Simulation summary

Compound	Symmetry	expt.	Method	Remark	Maximum zone-center phonon frequency (no LO-TO splitting) [cm^-1]
BiSbTe3	P2/m	BiSbTe3 (alloy, R-3m): highest zone-centre phonon = 155.5 cm⁻¹ (Raman)	rVV10	without LO-TO splitting	146
C40 CrSi2	P6_222	highest zone-centre phonon = 456 cm⁻¹ (single crystal, 295 K, circularly polarised Raman)	DFT-LDA	without LO-TO splitting	489
hawleyite (CdS)	-	CdS (F-43m): highest zone-centre phonon = 246 cm⁻¹ (film, 4.1 nm, 100 K, in situ resonant Raman)	DFT (PBEsol)	without LO-TO splitting	235
Cd4Hg2SeTe5	Cm	-	PET-OMat-S (machine-learned potential)	without LO-TO splitting	161